rev-vdW-DF2 gives trigonal VPt2SSe5 [P3m1] a lattice constant a of 3.675 Å, a lattice constant c of 15.68 Å, a density of 7.858 g/cm³ and a mean distance to the nearest neighbour of 2.502 Å. DFT-r2SCAN gives monoclinic Ga2AlN3 [Cm] (44% unlike-species pairs, Cm ordering) a lattice constant a of 11.63 Å, a lattice constant b of 3.160 Å, a lattice constant c of 7.498 Å, a density of 5.204 g/cm³, a mean distance to the nearest neighbour of 1.914 Å and a β of the conventional cell of 105.1 °. DFT-HSE06 predicts that monoclinic ordered Cu2HgSi0.5Ge0.5S4 [Pm] has a lattice constant a of 6.314 Å, a lattice constant b of 7.682 Å, a lattice constant c of 6.558 Å, a density of 5.286 g/cm³, a mean distance to the nearest neighbour of 2.266 Å and a β of the conventional cell of 90.07 °. DFT-r2SCAN predicts that HfTiInAl [P4mm] has a lattice constant a of 2.973 Å and a lattice constant c of 8.482 Å. AM05 predicts that B2 ScCu [Pm-3m] has a lattice constant a of 3.215 Å. Experiment gives it a = 3.257 Å (experimental lattice constant quoted from earlier work). DFT-r2SCAN predicts that tetragonal La2NTe [P4/nmm] has a lattice constant a of 4.749 Å, a lattice constant c of 9.467 Å, a density of 6.524 g/cm³, a mean distance to the nearest neighbour of 2.604 Å and a shortest distance between two atoms of 2.259 Å. DFT-r2SCAN gives Sb substituting for Se in MgPb2S2Se [P3m1] (1 in 4) a lattice constant a of 4.098 Å, a lattice constant c of 10.28 Å, a mean distance from the doped site to its 6 nearest neighbours of 2.976 Å and a change in volume per atom of 1.474 %. r²SCAN+D3(BJ) gives monoclinic HfTa2Pt2S10 [C2/m] (P = 4.5 GPa) a lattice constant a of 12.39 Å, a lattice constant b of 3.437 Å, a lattice constant c of 12.97 Å, a density of 7.552 g/cm³, a mean distance to the nearest neighbour of 2.394 Å and a shortest distance from Ta to its first shell of neighbours of 2.391 Å. DFT-PBEsol gives 36H-SiC [P3m1] (+0.5% biaxial strain in the (0001) plane) a lattice constant a of 3.094 Å, a lattice constant c of 90.54 Å, a density of 3.193 g/cm³, a mean distance to the nearest neighbour of 1.890 Å, a shortest distance from Si to its first shell of neighbours of 1.889 Å and a longest distance from Si to its first shell of neighbours of 1.895 Å. As measured, unstrained SiC (P3m1) has a = 3.078, c = 90.65 Å (diffraction). As measured, unstrained SiC (phase not stated) has a density of 3.2 g/cm³ (fiber). DFT-r2SCAN predicts that a Bi atom occupying a Se lattice site (BiSe) in rhombohedral La2OSeF2 [R-3m] (dopant: Bi, 16.7%) has a lattice constant a of 4.156 Å, a lattice constant c of 45.48 Å, a mean distance from the doped site to its 13 nearest neighbours of 3.432 Å and a change in volume per atom of 2.196 %. r²SCANh predicts that trigonal barium nickel tantalate [P-3m1] has a lattice constant a of 5.748 Å and a lattice constant c of 7.072 Å. Experiment gives it a = 5.755, c = 7.075 Å (diffraction). revPBE+D3 predicts that tetragonal strontium copper oxychloride [I4/mmm] has a lattice constant a of 3.966 Å and a lattice constant c of 15.565 Å. As measured, it has a = 3.97 Å. HSE06+D3 gives monoclinic ordered In0.5Ga0.5S0.75Se0.25 [Cm] a lattice constant a of 16.55 Å, a lattice constant b of 3.763 Å, a lattice constant c of 6.534 Å, a density of 4.481 g/cm³, a mean distance to the nearest neighbour of 2.386 Å and a β of the conventional cell of 97.41 °. BLYP gives orthorhombic TlTaS3 [Pnma] a lattice constant a of 9.843 Å, a lattice constant b of 3.605 Å and a lattice constant c of 15.376 Å. When TlTaS3 (Pnma) is measured, a = 9.228, b = 3.503, c = 14.209 Å (diffraction, on the paper's own axes). DFT-HSE06 predicts that Ag2ZnBr4 [I-4] has a lattice constant a of 5.999 Å, a lattice constant c of 12.15 Å, a density of 4.560 g/cm³, a mean distance to the nearest neighbour of 2.519 Å and a mean distance from Ag to its 4 nearest neighbours of 2.728 Å. DFT-r2SCAN gives NbPd7 [Fm-3m] (at 3 GPa) a lattice constant a of 7.819 Å, a density of 11.64 g/cm³, a mean distance to the nearest neighbour of 2.764 Å and a mean distance from the Nb site to its 12 nearest neighbours of 2.764 Å. DFT-r2SCAN gives Au substituting for Rh in A15 Cr3Rh [Pm-3n] (1 in 8) a lattice constant a of 4.609 Å, a mean distance from the doped site to its 12 nearest neighbours of 2.638 Å and a change in volume per atom of 0.990 %. HSE06+D3 gives monoclinic C28H32CdO9 [C2] a lattice constant a of 29.79 Å, a lattice constant b of 5.670 Å, a lattice constant c of 7.670 Å, a density of 1.607 g/cm³, a mean distance to the nearest neighbour of 1.146 Å and a β of the conventional cell of 94.64 °. In experiments on C28H32CdO9 (C2), a = 28.998, b = 5.76, c = 8.162 Å (295 K, X-ray diffraction, on the paper's own axes). DFT-PBEsol predicts that a (11-20)-oriented film of ScCu4P2 (thickness ≈ 8 Å, indices referred to the ordered cell) has a lattice constant a of 6.763 Å, a lattice constant b of 7.290 Å, a mean distance to the nearest neighbour of 2.344 Å and a height between the outermost atoms of 6.020 Å. DFT-PBEsol predicts that trigonal Zr4V2C3N3 [P3m1] has a lattice constant a of 3.181 Å and a lattice constant c of 15.17 Å. DFT-r2SCAN gives InAlN2 [Pmc21] a lattice constant a of 3.294 Å, a lattice constant b of 5.773 Å, a lattice constant c of 5.374 Å, a density of 5.519 g/cm³, a mean distance to the nearest neighbour of 1.956 Å and a shortest distance from In to its first shell of neighbours of 2.134 Å. DFT-PBEsol predicts that tetragonal NdScSb [I4/mmm] has a lattice constant a of 4.385 Å, a lattice constant c of 16.65 Å, a density of 6.450 g/cm³ and a mean distance to the nearest neighbour of 3.085 Å. DFT-PBEsol predicts that a Hg atom occupying a Zn lattice site (HgZn) in orthorhombic ordered Cd0.75Zn0.25O [Pmn21] (1 of 4 replaced) has a lattice constant a of 7.078 Å, a lattice constant b of 6.141 Å, a lattice constant c of 5.612 Å, a mean distance from the doped site to its 4 nearest neighbours of 2.241 Å and a change in volume per atom of 2.458 %. DFT-HSE06 predicts that cotunnite-type thorium disulfide has a lattice constant a of 7.248 Å, a lattice constant b of 4.293 Å and a lattice constant c of 8.608 Å. When ThS2 (Pnma) is measured, a = 7.267, b = 4.273, c = 8.615 Å (diffraction, on the paper's own axes).